Fe2PtCu [I4/mmm] by r²SCAN -> μ0M 1.48 T, spin polarization at the Fermi level -55 %
IrTi2Zr [Ama2] by PET-OMat-S (machine-learned potential) (remark: doubtful: the cell and its end members may not have kept one structure) -> mixing enthalpy with respect to Pm-3n Ti3Ir and Pm-3n Zr3Ir 36.86 meV/atom
lithium hexafluoroniobate [R-3], (01-12)-oriented surface, outermost layer F, subsurface 2 F by r²SCAN -> specific surface energy 0.14 J m-2
Sc4Ge2N [I4/mmm] by r²SCAN -> N quadrupolar coupling constant CQ (absolute value) 1.47 MHz, highest zero-field quadrupole resonance frequency of the N nuclei 1.10 MHz
rock salt cobalt monoxide [Fm-3m] by r2SCAN0 -> volume per atom 9.5 Å^3/atom [experimental value: volume 9.68 Å³/atom (diffraction)]
trinickel silicide [P6_3/mmc] by r²SCAN -> stiffness matrix element C11 378 GPa, stiffness matrix element C12 172 GPa, stiffness matrix element C13 159 GPa, stiffness matrix element C33 422 GPa, stiffness matrix element C44 47.6 GPa
ZnBeSi2As4 [I-4], temperature: 600, bands: hse06, doping: 19 by Boltzmann transport at a constant relaxation time (r2SCAN's bands fitted to HSE06's, with spin-orbit coupling) -> Seebeck coefficient at 600 K and an electron concentration of 10¹⁹ cm⁻³ in the constant relaxation time approximation -396 μV K⁻¹, conductivity mass of electrons (n = 10¹⁹ cm⁻³, T = 600 K) 0.39 mₑ, n-type complexity factor Nv*K* at 600 K and n = 10¹⁹ cm⁻³ 4.7, doping-optimized n-type power factor at 600 K for a 10 fs scattering time 34.9 μW/(cm K²), best-axis power factor S²σ at optimal electron doping at 600 K for a relaxation time of 10 fs 37.7 μW/(cm K²), n-type PF_best/PF_worst at 600 K and the optimal doping for the best axis 1.3
SnIrS4 [C2/m], freestanding sheet, 4 layers by rVV10 -> cleavage energy Ecl 0.46 J m-2
AuZr4Ge [I422] by PET-OMAD-S (machine-learned potential) -> lowest Γ-point phonon frequency excluding acoustic modes (imaginary reported as negative) 74.80 cm-1
cubic GaAs(100) on top of tetragonal CdSnP2(100), fit 3 by r2SCAN+rVV10 with dielectric-dependent hybrid r2SCAN band edges (remark: not checked against measurements) -> VBM of GaAs relative to CdSnP2 0.28 eV, CBM of GaAs relative to CdSnP2 0.34 eV
Pd12Mn3V [P4/mmm] by r²SCAN -> total magnetic moment per atom 0.83 μB/atom
Ac3YCs4O8 [R-3m] by r2SCAN shifted to the HSE06 gap -> energy at which direct absorption first reaches 1 per micrometre 4.03 eV, calculated blueshift of the absorption onset from the bandgap 0.49 eV, energy at which direct absorption first reaches 10 per micrometre 5.42 eV, α at 589 nm (direct transitions only) 0.00 per μm, ideal solar cell efficiency for a 0.5 μm thick absorber with direct absorption only 0.2 %
perovskite ZrLaO2N by AMSET without the carriers' screening of phonons (r2SCAN's bands fitted to HSE06's, with spin-orbit coupling) -> Fröhlich scattering fraction for electrons in the impurity-free crystal at 900 K 99 %, ratio of the maximum n-type power factor along the best axis to the worst-axis power factor at the same carrier concentration (AMSET, 900 K) 2.7, n-type PF_max at 900 K (AMSET, best axis) 10.3 μW/(cm K²), electrical conductivity at an electron concentration of 10¹⁹ cm⁻³ and 900 K (AMSET) 10 S/cm, electron drift mobility μ computed using AMSET at a carrier density of 10¹⁹ cm⁻³ and 900 K 6 cm² V⁻¹ s⁻¹
WSi [P4/nmm], -1% uniaxial strain along [100] by r²SCAN -> lattice constant c 5.590 Å, density 12.63 g cm⁻³, average nearest-neighbor distance 2.563 Å, shortest center-to-vertex distance in the Si coordination polyhedron 2.563 Å, longest center-to-vertex distance in the Si coordination polyhedron 3.179 Å, mean ε_trans 0.293 %
Sn4AuCu3Ca2 [P-4m2] by r²SCAN -> average QTAIM atomic volume of Ca 15.2 Å3, average QTAIM atomic volume of Cu 18.5 Å3, average QTAIM atomic volume of Au 26.3 Å3, average QTAIM atomic volume of Sn 26.4 Å3
BaCoZnGa2 [P4/mmm] by r2SCAN + SOC -> spin magnetisation 0.10 T
MgCa4F10 [I4/m] by r²SCAN -> volume per atom 12.7 Å^3/atom
cubic HoTl(110)/α-CaF2(110) interface by r2SCAN+rVV10 (remark: this method failed a lab check: work of separation) -> separation work 1.22 J m-2
Y6CaS8 [Fm-3m] by r²SCAN -> ħω_p 4.70 eV, square root of the mean-square Fermi velocity 9.05 ×10⁵ m/s, resistivity–mean free path product (ρλ) 20.6 ×10⁻¹⁶ Ω m²
Cd2In6Sn2AsP9 [P1] by r2SCAN+rVV10 -> shear modulus of elasticity 32 GPa, Young modulus 84 GPa
Cu2CdSiTe2Se2 [Fmm2], P on Si's site by r2SCAN+rVV10 with HSE06 band edges -> (0/+) charge transition level above the VBM 0.74 eV, (0/+) charge transition level below the CBM 0.44 eV, (−/0) charge transition level above the VBM 0.98 eV, (−/0) charge transition level below the CBM 0.20 eV
TaZr2S6, neutral vacant Zr site (Va_Zr) in a sheet, 27-atom cell by r²SCAN (remark: doubtful) -> D(E) averaged from about 0.4 eV below to about 0.4 eV above EF 0.369 states/eV per atom
AgPd5Sc6 [Immm] by r²SCAN -> wavelength of the reflectance dip 460 nm, R at the reflectance dip 22 %
Ni2SiP4O14 [C2/c] by r2SCAN+U -> number of 3d electrons per nickel atom in filled states 8.2, occupied Ni 3d band center relative to the valence band maximum -2.08 eV, number of 3p electrons per silicon atom in filled states 0.9, occupied Si 3p band center relative to the valence band maximum -6.99 eV, number of 3p electrons per phosphorus atom in filled states 1.1, occupied P 3p band center relative to the valence band maximum -6.05 eV